Calculations on orthorhombic Ca6Pt5Ag (space group Cmmm, No. 65) with r²SCAN yield an atomic volume of 21.4 Å3/atom.

With PET-OMATPES (a learned potential that was trained on r2SCAN), at its own relaxed structure and not DFT's, we obtain for erlichmanite (osmium disulfide) an atomic volume of 14.9 Å3/atom. Measurements on it find a volume of 14.79 Å³/atom (diffraction).

With GGA-PBEsol, we obtain for tetragonal MnFePtNi (space group P4mm, No. 99) (remark: not the ground state) an atomic volume of 12.8 Å3/atom.